First-principles data

CdSnF6 (Fm-3m)
functional: r²SCAN
static εr: 4.9

YCo2As2 (I4/mmm)
functional: r²SCAN
ΔEf: -0.71 eV/atom

Ca5La (P-62m)
functional: r²SCAN
occupation n_5d per La atom: 3.0
occupied La 5d band centre relative to EF: -0.76 eV
occupation n_4f per La atom: 0.1
occupied La 4f band centre relative to EF: -0.56 eV

LaMgInSe3 (Cmcm)
functional: r2SCAN+rVV10
occupation n_4p per Se atom: 4.8
normalized first moment of the occupied Se 4p projected density of states about the VBM: -2.15 eV

Tl3PbBr5 (P41)
functional: r2SCAN+rVV10 shifted to the HSE06 gap
RI (long-wavelength limit): 2.32
high-frequency dielectric constant: 5.37
n(589 nm): 2.45
optical birefringence (λ → ∞): 0.018
birefringence (λ = 589 nm): 0.024
Abbe coefficient: 13

V2NiRh5 (I4/mmm)
functional: r2SCAN with spin–orbit coupling
orbital moment per V atom (M ∥ c): -0.002 μ_B
orbital moment per Ni atom (M ∥ c): 0.029 μ_B
V orbital moment for magnetization along the a axis: -0.004 μ_B

C10H11NO4 (P-1)
functional: r2SCAN+rVV10
V/N: 8.8 Å3/atom

trirutile ZnSb2O6(100)/trirutile MgSb2O6(100) interface
functional: r2SCAN+rVV10
interfacial work of separation: 3.27 J/m^2
shortest film–substrate distance: 1.99 angstrom
interfacial dipole shift: -0.0622 eV

Y4BiTe3 (I4/mmm)
functional: r2SCAN+rVV10
single-crystal elastic constant C11: 168 GPa
single-crystal elastic constant C12: 16.0 GPa
single-crystal elastic constant C13: 15.8 GPa
single-crystal elastic constant C33: 168 GPa
single-crystal elastic constant C44: 15.5 GPa
single-crystal elastic constant C66: 15.3 GPa

Ba8PdBi5 (I-4)
functional: r2SCAN+rVV10
D(EF): 0.77 per eV per atom

B2 CoFe (Pm-3m)
functional: LDA
V/N: 10.6 Å3/atom
measured: volume = 11.66 Å³/atom (diffraction)

NbMo2SiC4 (P3m1), arsenic atom occupying a carbon lattice site (next to 3 Nb and 1 Si), 1-in-16 replacement
functional: OFR2
density of states N(E) averaged over approximately EF ± 0.4 eV: 0.505 states/eV per atom

ScZrCoNi (F-43m)
functional: r²SCAN
V/N: 16.1 Å3/atom

bulk Janus 2H-MoSeS, rhenium atom occupying a molybdenum lattice site
functional: r2SCAN+rVV10 with HSE06 band edges
no-phonon line energy for hole trapping by the defect in charge state 0: 0.96 eV
structural relaxation energy after a defect of charge 0 captures a hole: 0.18 eV
average vibrational quantum for hole capture by a center of charge 0: 22 meV
lower bound on the HR factor for hole capture at charge 0: 8.3
classical activation energy for non-radiative capture of a hole by the defect with charge 0: 0.85 eV
emission peak energy for radiative hole capture in charge state 0: 0.78 eV

Mg4TeSe2S (P-4m2), lithium atom occupying a magnesium lattice site, 2g site at (0, 0.5, 0.15)
functional: r2SCAN+rVV10 with HSE06 band edges
remark: further charges may be stable
(−/0) charge transition level above the VBM: 1.10 eV
(−/0) charge transition level below the CBM: 1.76 eV

Sr4Sb2O (I4mm), (100) surface, 4.9 Å film
functional: SCAN+rVV10
surface ionization energy: 2.58 eV